Computed values

Crystal; Space group; Method; Result; observed
Pd₂SnY; Fm-3m; linear response in PBEsol; electron-phonon coupling constant λ 1.37; electron–phonon coupling constant 0.7 (polycrystal, by McMillan's formula, inverted McMillan formula from Tc and the Debye temperature)
Br₄Ge₂Te₃; P-3m1; r²SCAN; average electron effective mass 0.36 m0; -